DFT results

formula  space group  theory  result  experiment
Fe-Pt compound Fe3Pt  I4/mmm  r²SCAN  volume 13.0 Å³/atom  Fe3Pt (Pm-3m): volume 14.49 Å³/atom (diffraction)
MgCdGeSe4  Pnma  r²SCAN  energy of formation -0.77 eV/atom  -